Simulation summary

Q: What does r2SCAN meta-GGA give for Sc4NiAl12 (Im-3m)?
A: The energy above hull is 27 meV/atom, the cohesive energy is 4.25 eV/atom, the states at Fermi level is 0.29 per eV per atom, the unenhanced Sommerfeld coefficient is 11.7 mJ/(mol K²) and the density is 3.27 g/cm³.

Q: What does r2SCAN meta-GGA give for Mg1 Pt7 (Fm-3m)?
A: The energy above hull is 0.0 meV/atom, the cohesive energy is 5.53 eV/atom, the states at Fermi level is 1.14 per eV per atom, the unenhanced Sommerfeld coefficient is 21.44 mJ/(mol K²), the density is 18.96 g/cm³ and the formation energy with spin-orbit coupling is -0.337 eV/atom.
Experiment gives it a formation enthalpy of -211.2 kJ/mol (powder, 298 K, solution calorimetry in liquid tin).

Task: estimate the r2SCAN meta-GGA result for CeIr2Si2 (P4/nmm).
Answer: energy above hull 0.0 meV/atom, cohesive energy 6.64 eV/atom, states at Fermi level 0.62 per eV per atom, unenhanced Sommerfeld coefficient 7.30 mJ/(mol K²), density 11.32 g/cm³ and formation energy with spin-orbit coupling -1.122 eV/atom
In the lab, CeIr2Si2 (phase not stated) shows a Sommerfeld coefficient of 60 mJ/(mol K²).

Q: What does r2SCAN meta-GGA give for Cu1 Ga2 La1 Ni1 (P4/nmm)?
A: The energy above hull is 17 meV/atom, the cohesive energy is 4.15 eV/atom, the states at Fermi level is 0.71 per eV per atom, the unenhanced Sommerfeld coefficient is 8.40 mJ/(mol K²) and the density is 7.46 g/cm³.

Q: What does r2SCAN meta-GGA give for Ag2 Ga1 Y8 (C2/m)?
A: The energy above hull is 35 meV/atom, the cohesive energy is 4.01 eV/atom, the states at Fermi level is 0.59 per eV per atom, the unenhanced Sommerfeld coefficient is 15.3 mJ/(mol K²) and the density is 5.38 g/cm³.

Q: What does r2SCAN meta-GGA give for As4 Hf2 Ni2 Pd2 Ti1 (Pm)?
A: The energy above hull is 45 meV/atom, the cohesive energy is 4.98 eV/atom, the states at Fermi level is 0.13 per eV per atom, the unenhanced Sommerfeld coefficient is 3.4 mJ/(mol K²), the density is 9.48 g/cm³ and the formation energy with spin-orbit coupling is -0.764 eV/atom.

Q: What does r2SCAN meta-GGA give for Al16 Ni7 Sc6 (Fm-3m)?
A: The energy above hull is 12 meV/atom, the cohesive energy is 4.58 eV/atom, the states at Fermi level is 0.54 per eV per atom, the unenhanced Sommerfeld coefficient is 37.1 mJ/(mol K²) and the density is 4.24 g/cm³.

Q: What does r2SCAN meta-GGA give for Pt2CuZn8 (Immm)?
A: The energy above hull is 48 meV/atom, the cohesive energy is 2.76 eV/atom, the states at Fermi level is 0.25 per eV per atom, the unenhanced Sommerfeld coefficient is 6.4 mJ/(mol K²), the density is 10.26 g/cm³ and the formation energy with spin-orbit coupling is -0.294 eV/atom.

Task: estimate the r²SCAN+rVV10 result for LaPdSb (P63mc).
Answer: energy above hull 0.0 meV/atom, cohesive energy 5.09 eV/atom, states at Fermi level 0.13 per eV per atom, unenhanced Sommerfeld coefficient 0.90 mJ/(mol K²), density 8.09 g/cm³ and formation energy with spin-orbit coupling -1.263 eV/atom

Q: What does r²SCAN+U give for As1 Mn3 O8 (P6₃mc)?
A: The energy above hull is 98 meV/atom, the states at Fermi level is 0.22 per eV per atom, the unenhanced Sommerfeld coefficient is 6.2 mJ/(mol K²) and the density is 4.92 g/cm³.

Task: estimate the r2SCAN meta-GGA result for Ba7 La1 (Fm-3m).
Answer: energy above hull 79 meV/atom, cohesive energy 2.19 eV/atom, states at Fermi level 0.97 per eV per atom, unenhanced Sommerfeld coefficient 18.40 mJ/(mol K²) and density 3.71 g/cm³

Task: estimate the r2SCAN meta-GGA result for Y3Mg3RhCu2 (P-62m).
Answer: energy above hull 32 meV/atom, cohesive energy 3.74 eV/atom, states at Fermi level 0.94 per eV per atom, unenhanced Sommerfeld coefficient 19.98 mJ/(mol K²) and density 4.95 g/cm³

Q: What does r2SCAN meta-GGA give for La1 Pd1 Ru1 Si2 (I-4m2)?
A: The energy above hull is 44 meV/atom, the cohesive energy is 5.64 eV/atom, the states at Fermi level is 0.51 per eV per atom, the unenhanced Sommerfeld coefficient is 5.95 mJ/(mol K²) and the density is 7.48 g/cm³.

Task: estimate the r2SCAN meta-GGA result for Nb4C3S (P63/mmc).
Answer: energy above hull 36 meV/atom, cohesive energy 7.22 eV/atom, states at Fermi level 0.34 per eV per atom, unenhanced Sommerfeld coefficient 6.40 mJ/(mol K²) and density 7.35 g/cm³

Task: estimate the r2SCAN meta-GGA result for Ag5Zn2Al4 (C2/m).
Answer: energy above hull 36 meV/atom, cohesive energy 2.89 eV/atom, states at Fermi level 0.27 per eV per atom, unenhanced Sommerfeld coefficient 6.9 mJ/(mol K²) and density 7.10 g/cm³

Task: estimate the r2SCAN meta-GGA result for Sb3O7 (Imma).
Answer: energy above hull 126 meV/atom, cohesive energy 4.07 eV/atom, states at Fermi level 0.06 per eV per atom, unenhanced Sommerfeld coefficient 1.3 mJ/(mol K²), density 5.82 g/cm³ and formation energy with spin-orbit coupling -1.301 eV/atom

Task: estimate the r2SCAN meta-GGA result for Sc5Ni4Ag (P4/mmm).
Answer: energy above hull 2 meV/atom, cohesive energy 4.59 eV/atom, states at Fermi level 0.74 per eV per atom, unenhanced Sommerfeld coefficient 17.5 mJ/(mol K²) and density 5.74 g/cm³

Task: estimate the r²SCAN+rVV10 result for Cr1 Rb2 S6 U2 (C2/m).
Answer: energy above hull 64 meV/atom, cohesive energy 4.82 eV/atom, states at Fermi level 0.27 per eV per atom, unenhanced Sommerfeld coefficient 7.0 mJ/(mol K²) and density 4.80 g/cm³

Task: estimate the r²SCAN+rVV10 result for Ca2 Ir1 Sr3 (C2/c).
Answer: energy above hull 96 meV/atom, cohesive energy 3.06 eV/atom, states at Fermi level 0.64 per eV per atom, unenhanced Sommerfeld coefficient 9.12 mJ/(mol K²), density 3.52 g/cm³ and formation energy with spin-orbit coupling -0.063 eV/atom

Q: What does r²SCAN+rVV10 give for Sb1 Se1 U1 (P4/nmm)?
A: The energy above hull is 0.0 meV/atom, the cohesive energy is 5.02 eV/atom, the states at Fermi level is 0.57 per eV per atom, the unenhanced Sommerfeld coefficient is 4.05 mJ/(mol K²), the density is 9.37 g/cm³ and the formation energy with spin-orbit coupling is -1.162 eV/atom.

Task: estimate the r2SCAN meta-GGA result for Nb2Ga3Al3 (P-4m2).
Answer: energy above hull 37 meV/atom, cohesive energy 4.42 eV/atom, states at Fermi level 0.15 per eV per atom, unenhanced Sommerfeld coefficient 2.72 mJ/(mol K²) and density 6.34 g/cm³

Q: What does r2SCAN meta-GGA give for Co1 Cu1 Pd1 Ti1 (P4mm)?
A: The energy above hull is 61 meV/atom, the cohesive energy is 4.66 eV/atom, the states at Fermi level is 0.26 per eV per atom, the unenhanced Sommerfeld coefficient is 2.48 mJ/(mol K²) and the density is 8.68 g/cm³.

Task: estimate the r2SCAN meta-GGA result for As2 Eu1 Ni2 (I4/mmm).
Answer: energy above hull 0.0 meV/atom, cohesive energy 4.24 eV/atom, states at Fermi level 0.59 per eV per atom, unenhanced Sommerfeld coefficient 6.90 mJ/(mol K²) and density 8.27 g/cm³

Task: estimate the r2SCAN meta-GGA result for Sc1 Sn3 Ti5 (P6₃/mcm).
Answer: energy above hull 71 meV/atom, cohesive energy 4.52 eV/atom, states at Fermi level 0.52 per eV per atom, unenhanced Sommerfeld coefficient 11.07 mJ/(mol K²), density 6.23 g/cm³ and formation energy with spin-orbit coupling -0.383 eV/atom

Q: What does r2SCAN meta-GGA give for Pd1 Ru2 Ta1 (P4/mmm)?
A: The energy above hull is 51 meV/atom, the cohesive energy is 6.45 eV/atom, the states at Fermi level is 0.70 per eV per atom, the unenhanced Sommerfeld coefficient is 6.56 mJ/(mol K²), the density is 13.88 g/cm³ and the formation energy with spin-orbit coupling is -0.290 eV/atom.

Task: estimate the r2SCAN meta-GGA result for Li3YBi2 (P-3m1).
Answer: energy above hull 0.0 meV/atom, cohesive energy 3.05 eV/atom, states at Fermi level 0.016 per eV per atom, unenhanced Sommerfeld coefficient 0.24 mJ/(mol K²), density 6.44 g/cm³ and formation energy with spin-orbit coupling -0.786 eV/atom

Task: estimate the r2SCAN meta-GGA result for Ca3Mg9Ag2 (Immm).
Answer: energy above hull 84 meV/atom, cohesive energy 2.03 eV/atom, states at Fermi level 0.53 per eV per atom, unenhanced Sommerfeld coefficient 17.4 mJ/(mol K²) and density 2.61 g/cm³

Task: estimate the r2SCAN meta-GGA result for Bi1 Mg2 Pd5 (Pbam).
Answer: energy above hull 0.0 meV/atom, cohesive energy 3.80 eV/atom, states at Fermi level 0.39 per eV per atom, unenhanced Sommerfeld coefficient 7.36 mJ/(mol K²), density 9.93 g/cm³ and formation energy with spin-orbit coupling -0.501 eV/atom

Q: What does r2SCAN meta-GGA give for C3 Ta2 V2 (C2/m)?
A: The energy above hull is 2 meV/atom, the cohesive energy is 7.55 eV/atom, the states at Fermi level is 0.50 per eV per atom, the unenhanced Sommerfeld coefficient is 8.26 mJ/(mol K²), the density is 10.51 g/cm³ and the formation energy with spin-orbit coupling is -0.681 eV/atom.

Q: What does r2SCAN meta-GGA give for C3 Ga3 Sc2 Zr4 (C2/c)?
A: The energy above hull is 76 meV/atom, the cohesive energy is 5.96 eV/atom, the states at Fermi level is 0.33 per eV per atom, the unenhanced Sommerfeld coefficient is 9.2 mJ/(mol K²) and the density is 5.66 g/cm³.

Q: What does r2SCAN meta-GGA give for Dy1 Ni4 P2 (P4₂/mnm)?
A: The energy above hull is 7 meV/atom, the states at Fermi level is 0.71 per eV per atom, the unenhanced Sommerfeld coefficient is 11.76 mJ/(mol K²) and the density is 8.59 g/cm³.

Q: What does r2SCAN meta-GGA give for In2 Mg1 Pd4 Sc1 (R-3m)?
A: The energy above hull is 3 meV/atom, the cohesive energy is 4.16 eV/atom, the states at Fermi level is 0.33 per eV per atom, the unenhanced Sommerfeld coefficient is 6.16 mJ/(mol K²) and the density is 8.83 g/cm³.